Values from experiment

In the laboratory, MnP4 (P-1, 30 atoms per cell, diffraction) shows a unit cell volume of 438.1 Å³. According to lab measurements, H6C4O3 (P21/c, Z = 4, 110 K, diffraction) has a unit cell volume of 453.6 Å³. According to lab measurements, PuCo3 (PuNi3 type, R-3m, hexagonal axes, 36 atoms per cell) has a unit cell volume of 529.3 Å³. According to lab measurements, Li2O (anti-fluorite, Fm-3m, 12 atoms per cell, 298 K) has a unit cell volume of 98.06 Å³. In the laboratory, TlBa2Ca2Cu3O9 (P4/mmm, Z = 1) shows a unit cell volume of 235.7 Å³. In the laboratory, TaH4C3N2F6 (P21/c, 64 atoms per cell, 223 K, diffraction) shows a unit cell volume of 747.1 Å³. In the laboratory, Zr (α, P63/mmc, 2 atoms per cell) shows a unit cell volume of 46.44 Å³. According to lab measurements, K2GeF6 (cubic, Fm-3m, Z = 4) has a unit cell volume of 583.6 Å³. In the laboratory, Co9S8 (cubic, Fm-3m, 68 atoms per cell, Co-poor limit) shows a unit cell volume of 977.8 Å³. In the laboratory, Na2Cu2Si4H4O13 (P-1, 25 atoms per cell, 293 K, diffraction) shows a unit cell volume of 271.2 Å³. In the laboratory, TeO2 (P43212, 12 atoms per cell, powder X-ray diffraction) shows a unit cell volume of 176.2 Å³. According to lab measurements, Po (R-3m, R-3m, 3 atoms per cell, above 348 K, hexagonal axes) has a unit cell volume of 110.6 Å³.